2H-WSe$_{2}$ (space group P6$_{3}$/mmc), [11-20]–[0001] shear strain: +4.5% | r²SCAN+D3(BJ) (remark: doubtful: two programs disagree under rVV10) | lattice thermal conductivity in the c direction at 300 K 2.016 W/m-K [experiment: unstrained WSe2 (P63/mmc): thermal conductivity 2 W/(m K) (along c, bulk)]
rhombohedral CuSiSbS (space group R3m) | PBEsol (remark: doubtful) | lattice thermal conductivity in the c direction at 300 K 12.81 W/m-K
beta-GaS, relaxed from P63/mmc | r²SCAN+D3(BJ) (remark: doubtful: two programs disagree under rev-vdW-DF2) | lattice thermal conductivity in the c direction at 300 K 1.833 W/m-K [experiment: thermal conductivity 10 W/(m K) (single crystal, in the basal plane, 295 K, steady-state heat flow)]